formula  symmetry  system  functional  remark  result  observed
cubic ye'elimite (calcium sulfoaluminate)  -  -  r2SCAN shifted to the HSE06 gap  -  photon energy hν at the 10 per micron onset of direct absorption 7.69 eV; α at 589 nm (direct transitions only) 0.00 per μm; ideal PCE at 0.5 μm absorber thickness (direct transitions only) 0.0 %  -
tetragonal intermetallic Mg$_{4}$CuAg$_{3}$  P4/mmm  -  r2SCAN meta-GGA  -  modulus of rigidity 33.7 GPa; Young's modulus E 87.5 GPa; Poisson ratio 0.30; ρ 5.80 g/cm3; hydrostatic bulk modulus 72.2 GPa; universal elastic anisotropy index 2.5  -
rhombohedral intermetallic Fe$_{2}$Co$_{3}$(10$\bar{1}$1) surface  R$\bar{3}$m  thickness t = 6.4 Å  DFT-LDA  not the ground state  E$_{vac}$ − E$_{F}$ 4.5 eV  -
tetragonal strontium nickel tin oxide (SrNi$_{2}$Sn$_{2}$O$_{7}$)  I4/mmm  -  r2SCAN+U shifted to the HSE06 gap  -  n$_{o}$(589 nm) 2.02; refractive index along the c axis at 589 nm 2.01  -
tetragonal gadolinium silver telluride (GdAgTe$_{2}$)  P$\bar{4}$2$_{1}$m  -  Boltzmann equation in r2SCAN  without scattering by spins  r2SCAN Boltzmann-transport lattice thermal conductivity anisotropy (highest/lowest direction) at 300 K 1.02; 300 K lattice thermal conductivity (LTC) in the lowest-κ direction from r2SCAN Boltzmann transport calculations 0.97 W/(m·K); r2SCAN BTE lattice thermal conductivity at 300 K, averaged over x, y and z 0.98 W/(m·K); average lattice thermal conductivity at 300 K for a grain size of 50 nm (r2SCAN) 0.6 W/(m·K)  -
CrNi2Zn  P4/mmm  -  r2SCAN meta-GGA  -  electron occupation of the 3d subshell per chromium atom 5.1; E$_{F}$-referenced center of mass of the occupied Cr 3d partial DOS -2.20 eV; electron occupation of the 3d subshell per nickel atom 8.9; E$_{F}$-referenced center of mass of the occupied Ni 3d partial DOS -1.98 eV; electron occupation of the 3d subshell per zinc atom 10; E$_{F}$-referenced center of mass of the occupied Zn 3d partial DOS -7.52 eV  -
orthorhombic intermetallic LuGa$_{2}$  Imma  -  r2SCAN meta-GGA  -  unscreened plasma frequency 4.62 eV; √⟨v_F²⟩ 6.03 ×10⁵ m/s; resistivity–mean free path product (ρλ) 14.6 ×10⁻¹⁶ Ω m²; ħω_p,min 4.26 eV; ħω_p (max) 5.26 eV; ρ × λ (best axis) 10.7 ×10⁻¹⁶ Ω m²  -
triclinic barium copper fluoride (Ba$_{2}$Cu$_{3}$F$_{12}$)  P$\bar{1}$  -  r2SCAN meta-GGA  -  VB1–VB2 splitting in the spin channel of the VBM 0.92 eV  -
orthorhombic lanthanum bismuth telluride (La$_{3}$Bi$_{2}$Te)  Immm  -  r2SCAN+rVV10  -  lanthanum 5d density of states at the Fermi energy per eV per lanthanum atom 0.53; lanthanum 4f density of states at the Fermi energy per eV per lanthanum atom 0.096; bismuth 6s density of states at the Fermi energy per eV per bismuth atom 0.002; bismuth 6p density of states at the Fermi energy per eV per bismuth atom 0.084; tellurium 5s density of states at the Fermi energy per eV per tellurium atom 0.002; tellurium 5p density of states at the Fermi energy per eV per tellurium atom 0.044  -
K2ScTlCl6  R3  R3 order with 30% unlike pairs  DFT (PBEsol)  -  relative energy taking the R3 atomic ordering with 100% unlike-species pairs as zero -0.717 meV per atom  -
orthorhombic BaMn$_{2}$PN  Cmcm  -  r2SCAN meta-GGA  elastically unstable  stiffness coefficient c$_{11}$ 111 GPa; stiffness coefficient c$_{12}$ 26.3 GPa; stiffness coefficient c$_{13}$ 36.0 GPa; stiffness coefficient c$_{22}$ 102 GPa; stiffness coefficient c$_{23}$ 23.4 GPa; stiffness coefficient c$_{33}$ 126 GPa  -
tetragonal intermetallic YZn$_{12}$  I4/mmm  -  r2SCAN meta-GGA  -  interband imaginary permittivity ε″ at 3 eV 19; interband imaginary permittivity ε″ at 5 eV 4.6  -
monoclinic CuMnO$_{2}$  -  -  r2SCAN+U  -  stiffness coefficient c$_{44}$ 29.7 GPa; stiffness coefficient c$_{55}$ 19.1 GPa; stiffness coefficient c$_{66}$ 44.7 GPa; stiffness coefficient c$_{15}$ 1.0 GPa; stiffness coefficient c$_{25}$ 0.1 GPa; stiffness coefficient c$_{35}$ 3.3 GPa  -
Na4F  R-3m  -  anisotropic Eliashberg theory in r2SCAN  -  anisotropic Migdal–Eliashberg critical temperature T$_{c}$ calculated with r²SCAN 0.0 K  -
tetragonal Ti$_{5}$Si$_{2}$Sb  I4/mcm  -  r2SCAN meta-GGA  -  ratio of absorption cross-section to particle volume for a small sphere suspended in water at wavelengths of 400 to 700 nm 16 μm²/μm³; ratio of absorption cross-section to particle volume for a small sphere suspended in water at wavelengths of 700 to 1350 nm 6.3 μm²/μm³  -
largely disordered CaW on amorphous Al2O3 with 7 O/nm² between them  -  -  r2SCAN meta-GGA  a learned potential made the glass  Φ$_{m}$,vac (separated metal slab) 2.785 eV  -
hexagonal sodium ytterbium selenide (NaYbSe$_{2}$)  P6$_{3}$/mmc  -  HSE06 hybrid DFT  -  theoretical bandgap 1.5 eV  NaYbSe2 (R-3m): band gap 1.9 eV (optical absorption)
orthorhombic Hg$_{4}$TeS$_{3}$  Pmn2$_{1}$  -  HSE06+D3  -  V/N 27 Å3/atom  -
tetragonal intermetallic Hf$_{2}$Ta$_{2}$Ru  I4/mmm  -  r2SCAN meta-GGA  -  Hf-site V$_{zz}$ -4.15 ×10²¹ V/m²; hafnium electric field gradient (EFG) asymmetry parameter 0.00; modulus of the hafnium nuclear quadrupole coupling e²Qq/h 339 MHz; highest pure quadrupole resonance frequency of hafnium 72.6 MHz; Ta-site V$_{zz}$ 17.3 ×10²¹ V/m²; tantalum electric field gradient (EFG) asymmetry parameter 0.00  -
orthorhombic intermetallic La$_{2}$AgAu  Pmc2$_{1}$  -  r2SCAN meta-GGA  -  stiffness coefficient c$_{11}$ 90.0 GPa; stiffness coefficient c$_{12}$ 53.4 GPa; stiffness coefficient c$_{13}$ 45.9 GPa; stiffness coefficient c$_{22}$ 87.7 GPa; stiffness coefficient c$_{23}$ 56.5 GPa; stiffness coefficient c$_{33}$ 74.6 GPa  -
Ag2InSnTe4  I-42m  -  r2SCAN+rVV10  -  ratio of absorption cross-section to particle volume for a small sphere suspended in water at wavelengths of 400 to 700 nm 6.9 μm²/μm³; ratio of absorption cross-section to particle volume for a small sphere suspended in water at wavelengths of 700 to 1350 nm 6.5 μm²/μm³  -
trigonal tantalum niobium gallium boride (TaNbGaB)  P$\bar{3}$m1  -  r2SCAN meta-GGA  -  interband imaginary permittivity ε″ at 0.5 eV 32; interband imaginary permittivity ε″ at 0.75 eV 28; interband imaginary permittivity ε″ at 1 eV 27; interband imaginary permittivity ε″ at 1.25 eV 26; interband imaginary permittivity ε″ at 1.5 eV 21; interband imaginary permittivity ε″ at 2 eV 18  -
rhombohedral hafnium zirconium carbide (Hf$_{2}$ZrC$_{2}$)  R$\bar{3}$m  -  DFT-LDA  -  near-Fermi-level density of states (DOS, window half-width ≈ 0.2 eV) 0.428 states/eV per atom  -
monoclinic rubidium yttrium actinium oxide (Rb$_{3}$YAc$_{2}$O$_{6}$)  C2/m  -  r2SCAN meta-GGA  -  E$_{hull}$ 17 meV per atom; atomization energy per atom 5.34 eV per atom; ρ 6.23 g/cm3; E$_{form}$ (SOC) -2.799 eV per atom  -
monoclinic Bi$_{2}$InSe$_{4}$Cl  C2/m  -  r2SCAN+rVV10  -  modulus of rigidity 20.5 GPa; Young's modulus E 51.9 GPa; Poisson ratio 0.26; ρ 7.02 g/cm3; hydrostatic bulk modulus 27.9 GPa; universal elastic anisotropy index 2.7  -
orthorhombic intermetallic SrFeAl$_{4}$  Pmma  -  r2SCAN meta-GGA  -  incompressibility 57 GPa  -
åkermanite (dicalcium magnesium disilicate)  -  -  DFT-LDA  -  isotropic shear modulus 39.3 GPa; polycrystalline Young's modulus E 104 GPa; Poisson coefficient ν in the isotropic approximation 0.329; single-crystal elastic constant C11 158 GPa; single-crystal elastic constant C12 96.0 GPa; single-crystal elastic constant C13 60.2 GPa  C11 175 GPa (295 K, piezoelectric resonance), C13 66 GPa (295 K, piezoelectric resonance)
tetragonal intermetallic Zr$_{4}$MoCo  I422  -  r2SCAN meta-GGA  -  V/N 20 Å3/atom  -
monoclinic zinc orthotitanate (Zn$_{2}$TiO$_{4}$)  C2/m  using the Zn$_{2}$HfO$_{4}$ cell parameters  HSE06+BSE  -  binding energy of the lowest zero-momentum exciton 0.750 eV; lowest dipole-allowed exciton energy 3.367 eV; refractive index at 589 nm including excitonic effects 2.334  unstrained Zn2TiO4 (Fd-3m): refractive index 2.17 (at 589 nm)
monoclinic niobium cadmium iodide (NbCdI$_{4}$)  C2/m  -  LAK  doubtful: it includes the strain energy of another functional's geometry  E$_{form}$ -0.6 eV per atom  -
monoclinic rubidium nickel palladium oxide (Rb$_{2}$NiPd$_{2}$O$_{6}$)  C2/m  -  r2SCAN+U  -  density of states effective mass for electrons 3.7 m0; effective density of states at the conduction band edge at 300 K 1.8e+20 cm⁻³; energy separation to the next conduction band of the same spin 0.09 eV; effective mass of holes 14 m0; valence band DOS mass 19 m0; effective density of states for holes at T = 300 K 2e+21 cm⁻³  -
Ti2RhAu  P4/mmm  -  r2SCAN meta-GGA  -  DOS at E$_{F}$ 0.69 per eV per atom  -